Calculated properties

* Ga3BP4 [P-4m2], +1.5% biaxial strain in the (001) plane: hybrid DFT (HSE06) computed band gap 1.36 eV
* orthorhombic potassium carbide (KC) [Immm, #71]: DFT (LDA) computed band gap 3.11 eV
* tetragonal YCo₂SiSb [I4mm, #107]: r²SCAN+rVV10 computed band gap 0.00 eV
* tetragonal rubidium gallium oxide (RbGaO₂) [I4̄2d, #122]: DFT (r2SCAN) computed band gap 3.74 eV
* rhombohedral magnesium telluride (MgTe) [R3m, #160]: MS2 computed band gap 3.13 eV [experiment: MgTe (F-43m): band gap 3.6 eV]
* tetragonal calcium copper nitride (Ca₅Cu₂N₄) [P4/ncc, #130]: hybrid DFT (HSE06) computed band gap 1.21 eV
* monoclinic calcium bismuth manganese oxide (Ca₂BiMnO₆) [P2₁/m, #11]: hybrid DFT (HSE06) computed band gap 1.60 eV
* monoclinic Ba-In-Sn compound BaIn₂Sn [P2₁/m, #11]: hybrid DFT (HSE06) computed band gap 0.00 eV
* Al2CS [P-4m2], at 6 GPa: M11 computed band gap 5.83 eV
* body-centered tetragonal ZnO: DFT (r2SCAN) computed band gap 1.21 eV [experiment: ZnO (phase not stated): band gap 3.37 eV (intrinsic ZnO)]
* CsK2UF6 [R3]: hybrid DFT (HSE06) computed band gap 1.65 eV
* monoclinic SnSiTe₃ [P2₁/c, #14]: DFT (r2SCAN) computed band gap 1.20 eV
* orthorhombic MgAl₃As₃Te [Pmn2₁, #31]: DFT (r2SCAN) computed band gap 2.22 eV
* Ta2WMo2O14 [P-1]: hybrid DFT (HSE06) computed band gap 3.48 eV
* Ag3HS2 [R-3m]: hybrid DFT (HSE06) computed band gap 2.50 eV
* monoclinic hafnium tungsten selenide (HfWSe₄) [P2/m, #10], +0.75% equibiaxial strain in (001): rVV10 computed band gap 0.00 eV
* (1 1 0) tetragonal ZnCN₂ surface [I4̄2d, #122], thickness t = 9.3 Å: hybrid DFT (HSE06) computed band gap 4.59 eV [experiment: bulk ZnCN2 (I-42d): band gap 4.32 eV (indirect gap)]
* (1 0 1) tetragonal Ba₂CaCu₂ZnO₆ surface [P4/mmm, #123], thickness t = 3.7 Å: HSE12s computed band gap 0.00 eV
* tetragonal cobalt gallium aluminum oxide (CoGaAlO₄) [P4₁, #76]: r²SCAN+U computed band gap 2.89 eV
* rhombohedral sodium manganese indium chloride (Na₂MnInCl₆) [R3, #146]: hybrid DFT (HSE06) computed band gap 0.39 eV
* tetragonal C₇H₈N₂ [I4̄, #82]: r²SCAN+rVV10 computed band gap 3.71 eV
* ScGaN2 [P3m1], at 1.5 GPa: GLLB-SC computed band gap 3.86 eV
* Na2CrBr4 [C2/m]: hybrid DFT (HSE06) computed band gap 3.10 eV
* tetragonal potassium gallium selenide (KGaSe₂) [I4/mcm, #140]: HISS computed band gap 3.47 eV
* monoclinic Hf-Rh-Pt compound HfRhPt₄ [C2/m, #12]: DFT (r2SCAN) computed band gap 0.00 eV
* Bi2O3 [P63mc]: DFT (r2SCAN) computed band gap 1.97 eV [experiment: Bi2O3 (phase not stated): band gap 2.8 eV (n-type electrode)]
* tetragonal Ag₂CuSbTe₄ [I4̄2m, #121], -1% uniaxial deformation along [100]: DFT (r2SCAN) computed band gap 0.00 eV
* Na4ThSe4 [C2/m]: hybrid DFT (HSE06) computed band gap 2.92 eV
* tetragonal TiSiS [P4/nmm, #129]: hybrid DFT (HSE06) computed band gap 0.00 eV
* SrTaSbO6 [P312]: hybrid DFT (HSE06) computed band gap 4.70 eV
* tetragonal BaCuTe₂S₄ [I4̄2m, #121]: DFT (r2SCAN) computed band gap 0.00 eV
* hexagonal tin sulfide (SnS₂) [P6₃/mmc, #194]: HSE06+D3(BJ) computed band gap 0.99 eV [experiment: SnS2 (CdI2 type, berndtite, P-3m1): band gap 2.2 eV]